Task: estimate the r2SCAN+rVV10 shifted to the HSE06 gap result for monoclinic C5H7BClNO2 (Pc).
Answer: photon energy at which the direct absorption coefficient reaches 1 μm⁻¹ 4.55 eV, calculated absorption onset relative to the band gap 0.01 eV, photon energy at which the direct absorption coefficient reaches 10 μm⁻¹ 4.61 eV, direct absorption coefficient at 589 nm 0.00 per μm and limiting efficiency of a 0.5-micrometre-thick solar cell based on the direct absorption spectrum 0.0 %

Task: estimate the optB88-vdW result for orthorhombic LuCoC2 (Amm2).
Answer: E_form -0.41 eV atom⁻¹

Q: What does SevenNet-0 (machine-learned potential) give for Tl2PtBr5Cl (I4mm)?
A: The E_form is -0.74 eV atom⁻¹.

Q: What does DFT (r2SCAN) give for orthorhombic MgVB3 (Cmcm)?
A: The Vzz(Mg) is -0.44 ×10²¹ V/m², the EFG asymmetry parameter η at the Mg site is 0.41, the unsigned quadrupole coupling constant (QCC) of Mg is 2.11 MHz, the highest ν_NQR(Mg) is 0.615 MHz, the Vzz(V) is 2.91 ×10²¹ V/m² and the EFG asymmetry parameter η at the V site is 0.82.

Q: What does r2SCAN+rVV10 give for Cs2YGaCl6 (P21/c)?
A: The calculated minimum direct energy gap is 3.84 eV.

Q: What does DFT (r2SCAN) give for triclinic Ag2Bi2S3Cl2 (P-1)?
A: The hole eff. mass (7° from a) is 1.1 m0, the hole effective mass mh* at 8° from [001] is 2.1 m0 and the effective mass of holes normal to the (010) plane is 36 m0.

Task: estimate the HSEsol result for orthorhombic barium metavanadate (BaV2O6) (C222).
Answer: calculated bandgap 4.48 eV

Task: estimate the r2SCAN with HSE06 band edges result for a Tl interstitial (Tl_i) in monoclinic Tl3BS3 (P21/m) (in the growth environment that most promotes this defect) (remark: From another starting structure this defect rearranged the whole cell, so a lower form exists, its energies are upper limits, and its levels may be wrong).
Answer: formation energy at the VBM for charge state +1 0.15 eV and formation energy at the VBM for charge state 0 1.65 eV

Q: What does r2SCAN with HSE06 band edges give for Zr on Sr's site in Sr2ZrO4 (Pbam) (in the growth that favours it most) (remark: further charges may be stable)?
A: The formation energy at the VBM for charge state +2 is -7.03 eV, the formation energy at the VBM for charge state +1 is -2.64 eV and the formation energy at the VBM for charge state 0 is 2.37 eV.

Q: What does vdW-DF3-opt2 give for K4Bi2O (I4/mmm)?
A: The volume is 28.4 A^3/atom.

Task: estimate the r2SCAN with HSE06 band edges result for an Y interstitial (Y_i) in monoclinic yttrium oxide (C2/m).
Answer: E_ZPL (hole capture, initial charge +2) 4.51 eV, lattice relaxation energy for hole capture by the +2 charge state 0.71 eV, mean phonon energy ħω for hole capture at q = +2 64 meV, HR factor S, lower limit (h⁺ capture, charge state +2) 11.1, classical barrier height Eb for nonradiative h⁺ capture at q = +2 5.09 eV and vertical emission energy for radiative hole capture by the +2 state 3.80 eV

Task: estimate the r2SCAN with spin–orbit coupling result for electrons in Zn2SnGeP4 (I-4).
Answer: thermopower at 900 K for a doping level of 1e+18 cm⁻³ -678 μV/K, thermopower at 900 K for a doping level of 1e+19 cm⁻³ -482 μV/K, thermopower at 900 K for a doping level of 1e+20 cm⁻³ -298 μV/K and thermopower at 900 K for a doping level of 1e+21 cm⁻³ -149 μV/K

Q: What does r2SCAN with spin–orbit coupling give for holes in orthorhombic calcium titanium sulfide (CaTiS3) (Pnma) (remark: The undoped crystal's own electrons and holes change the coefficient by 10 μV/K or more up to 10¹⁸ per cm³ at 600 K and up to 10¹⁹ at 900 K, and the second set's often at heavier doping and lower temperature too. Those values, of which some even have their sign reversed, hang on the gap, and on giving electrons and holes the same relaxation time. r2SCAN usually makes a gap too narrow. HSE06 gives these bands a gap of 1.00 eV)?
A: The maximum S²σ/τ at 300 K for abs(S) ≥ 100 μV/K is 4.3 ×10¹⁰ W/(m K² s) and the maximum S²σ/τ at 600 K for abs(S) ≥ 100 μV/K is 22 ×10¹⁰ W/(m K² s).

Task: estimate the r2SCAN+rVV10 result for monoclinic Sr2ScF7 (P21/c).
Answer: density 4.38 g/cc, formation energy ΔEcp relative to the most competing phases -43 meV/atom and cohesive energy per atom 5.76 eV atom⁻¹

Q: What does DFT (r2SCAN) give for orthorhombic MoCr5Ir6 (Immm)?
A: The Fermi-level DOS including spin-orbit effects is 0.90 per eV per atom.

Q: What does GLLB-SC give for chalcopyrite CuAlS2 (I-42d) (at 4 GPa)?
A: The calculated bandgap is 3.73 eV.
When CuAlS2 (I-42d) at ambient pressure is measured, the band gap is 3.5 eV (optical absorption and thermoreflectance).

Q: What does DFT (r2SCAN) give for rhombohedral La2Pd6P (R-3m)?
A: The imaginary part of the interband dielectric function at 0.5 eV is 54, the imaginary part of the interband dielectric function at 0.75 eV is 35, the imaginary part of the interband dielectric function at 1 eV is 16, the imaginary part of the interband dielectric function at 1.25 eV is 12, the imaginary part of the interband dielectric function at 1.5 eV is 15 and the imaginary part of the interband dielectric function at 2 eV is 14.

Q: What does DFT (r2SCAN) give for orthorhombic Sc3RuSi3(001) (Pnma) (Si-terminated, with Sc beneath)?
A: The mean tensile surface stress (τ11 + τ22)/2 is -0.5 N/m.

Q: What does r2SCAN with HSE06 band edges give for a S substitutional on F (SF) in orthorhombic palladium tetrafluoride (PdF4) (Fdd2) (16b (0.11, 0.09, 0.78), μi set by the competing phases the host would decompose into) (remark: further charges may be stable)?
A: The energy of defect formation with the Fermi level at the gap centre is 7.41 eV.

Task: estimate the DFT (PBEsol) result for orthorhombic La3As2Te (Immm).
Answer: compression modulus 68 GPa

Q: What does DFT (r2SCAN) give for monoclinic ZnMo2O7 (P21)?
A: The electron Fröhlich parameter αe is 11.1, the Fröhlich α (holes) is 7.55 and the average ħω_LO is 47 meV.

Task: estimate the r2SCAN+U+rVV10 result for KV2Br8 (C2/m).
Answer: density of electronic states at εF 0.50 per eV per atom

Q: What does r2SCAN+U+rVV10 give for rhombohedral Na2LiVBr6 (R3)?
A: The Vzz(Li) is 0.00 ×10²¹ V/m², the Vzz(V) is 7.03 ×10²¹ V/m², the EFG asymmetry parameter η at the V site is 0.00, the unsigned quadrupole coupling constant (QCC) of V is 8.84 MHz and the highest ν_NQR(V) is 1.89 MHz.

Task: estimate the hybrid DFT (HSE06) result for tetragonal Cu2CdAl3PS5 (P-4).
Answer: calculated minimum direct energy gap 2.60 eV and calculated energy gap including spin-orbit interaction 2.60 eV

Q: What does r2SCAN+rVV10 give for monoclinic Tl3Pu2SnTe6 (C2/m)?
A: The Vzz(Sn) is -2.73 ×10²¹ V/m² and the EFG asymmetry parameter η at the Sn site is 0.30.

Task: estimate the DFT (r2SCAN) result for a Hf substitutional on Ga (HfGa) (4-fold site) in orthorhombic Ca2Ga2O5 (Ima2) (1 of 8 replaced).
Answer: a 14.93 Å, lattice constant b 5.572 Å, c lattice constant 5.390 Å, average distance from the dopant site to its 4 nearest neighbors 1.953 Å and volumetric strain based on volume per atom 3.182 %

Q: What does DFT (r2SCAN) give for tetragonal Mg2AgAu3 (P4/mmm)?
A: The compression modulus is 102 GPa.

Q: What does DFT (r2SCAN) give for monoclinic lead zirconate (PbZrO3) (Cm)?
A: The density is 7.89 g/cc.
In experiments on PbZrO3 (Pbam), the density is 8.3 g/cm³.

Task: estimate the DFT (r2SCAN) result for trigonal LaYAu2Si2 (P-3m1).
Answer: compression modulus 101 GPa

Task: estimate the DFT (PBEsol) result for cubic Cu3SbS4 (P-43m) (under uniaxial strain of -1.2% in the [111] direction).
Answer: min. optical phonon freq. at Γ (imag. as negative) 69.95 cm⁻¹

Q: What does r2SCAN with HSE06 band edges give for N vacancy in BeCN2 (I-4m2)?
A: The transition level ε(+/0) measured from the VBM is 3.39 eV, the transition level ε(+/0) measured down from the CBM is 1.62 eV, the transition level ε(0/2-) measured from the VBM is 3.74 eV, the transition level ε(0/2-) measured down from the CBM is 1.26 eV, the transition level ε(2-/3-) measured from the VBM is 4.83 eV and the transition level ε(2-/3-) measured down from the CBM is 0.17 eV.

Task: estimate the hybrid DFT (HSE06) result for the O-vacancy pair (OF–VF) in cubic calcium fluoride (CaF2) (Fm-3m) (remark: the host may rearrange around O_F–v_F(+2); the host may rearrange around O_F(+2)).
Answer: pair binding energy (Fermi level at the host's own trapped hole's level, positive means attraction) -0.83 eV